DFT-r2SCAN run on triclinic Ba₃O₁₃P₄ (P1̄) finished: theoretical smallest direct gap = 6.02 eV
GW (G0W0 from r2SCAN) run on tetragonal CaGeLi₂O₄ (I4̄2m) finished: theoretical smallest direct gap = 7.39 eV, Z(VBM) = 0.79, QP renormalization factor Z_CBM = 0.85, theoretical band gap including spin-orbit coupling = 7.33 eV, theoretical lowest direct bandgap including spin-orbit interaction = 7.38 eV
DFT-HSE06 run on monoclinic C₄HClN₂S₂ (P2₁/c) finished: theoretical smallest direct gap = 2.34 eV, theoretical band gap including spin-orbit coupling = 2.34 eV
DFT-HSE06 run on rhombohedral Br₈K₃MnRb₃ (R3̄m) finished: theoretical smallest direct gap = 4.59 eV
HSEsol run on triclinic AlCl₉Hg₄Tl₂ (P1) finished: theoretical smallest direct gap = 4.16 eV, theoretical band gap including spin-orbit coupling = 4.08 eV, crystallographic density Dx = 5.25 g/cc, energy above the lowest-energy combination of other phases = 30 meV/atom
DFT-HSE06 run on orthorhombic Se₂V (Cmce) finished: theoretical smallest direct gap = 0.91 eV
DFT-HSE06 run on La5CuS8 (I-4) finished: theoretical smallest direct gap = 2.56 eV, theoretical band gap including spin-orbit coupling = 1.99 eV
DFT-HSE06 run on triclinic BaGa₂GeSe₆ (P1) finished: theoretical smallest direct gap = 2.88 eV, theoretical band gap including spin-orbit coupling = 2.70 eV [observed: BaGa2GeSe6 (R3): band gap = 2.81 eV; BaGa2GeSe6 (trigonal, R3): band gap = 2.22 eV]
DFT-HSE06 run on sinoite (N₂OSi₂) finished: theoretical smallest direct gap = 6.58 eV
DFT-r2SCAN run on triclinic F₈Sr₂Y (P1̄) finished: theoretical smallest direct gap = 0.76 eV
DFT-HSE06 run on rhombohedral Bi₂GeTe₄ (R3̄m) finished: theoretical smallest direct gap = 1.04 eV, theoretical band gap including spin-orbit coupling = 0.00 eV [observed: band gap = 0.2 eV (0 K), band gap = 0.19 eV (trigonal)]
G0W0 from r2SCAN run on AsGa, at the r2SCAN geometry finished: theoretical smallest direct gap = 1.45 eV [observed: band gap = 1.43 eV (sphalerite, at Γ)]
DFT-HSE06 run on orthorhombic CsF₃Pb (Pnma) finished: theoretical smallest direct gap = 4.19 eV, crystallographic density Dx = 5.82 g/cc, energy above the lowest-energy combination of other phases = -13 meV/atom [observed: CsF3Pb (Pm-3m): density = 6 g/cm³]
GW (G0W0 from r2SCAN) run on Nowotny–Juza AsLiZn finished: theoretical smallest direct gap = 1.71 eV, Z(VBM) = 0.78, QP renormalization factor Z_CBM = 0.79, theoretical band gap including spin-orbit coupling = 1.62 eV, theoretical lowest direct bandgap including spin-orbit interaction = 1.62 eV [observed: band gap = 1.51 eV, band gap = 1.5 eV (direct)]
DFT-r2SCAN run on cubic O₄SZn (F4̄3m) finished: theoretical smallest direct gap = 5.27 eV
DFT-HSE06 run on tetragonal MgO₆Ru₂ (P4₂/mnm) finished: theoretical smallest direct gap = 1.45 eV
DFT-HSE06 run on monoclinic CuO₉Se₃ (Cc) finished: theoretical smallest direct gap = 3.87 eV
DFT-HSE06 run on Ga3AlN4 (Pm) finished: theoretical smallest direct gap = 3.72 eV, theoretical band gap including spin-orbit coupling = 3.72 eV [observed: Al0.25Ga0.75N (alloy, amorphous): optical gap = 4.1 eV (film, from transmission cutoff near 300 nm, UV-visible transmission); Ga3AlN4 (alloy, P63mc): band gap = 3.95 eV (film, 106 nm, 300 K, spectroscopic ellipsometry)]
DFT-HSE06 run on monoclinic F₆NOP (Pc) finished: theoretical smallest direct gap = 4.67 eV
DFT-r2SCAN run on orthorhombic N₅Sc₃W (Pnma) finished: theoretical smallest direct gap = 1.27 eV
DFT-HSE06 run on tetragonal KNaO (P4/nmm) finished: theoretical smallest direct gap = 3.94 eV
DFT-HSE06 run on C12H12Br2N4O3 (P21) finished: theoretical smallest direct gap = 4.40 eV, theoretical band gap including spin-orbit coupling = 4.39 eV
DFT-HSE06 run on orthorhombic ErCo(CN)₆·4H₂O (Cmcm) (remark: 4f levels left out) finished: theoretical smallest direct gap = 6.82 eV
DFT-r2SCAN run on rhombohedral CuNbO₃ (R3̄c) finished: theoretical smallest direct gap = 0.47 eV [observed: CuNbO3 (C2/m): smallest direct gap = 2.09 eV (powder, diffuse reflectance)]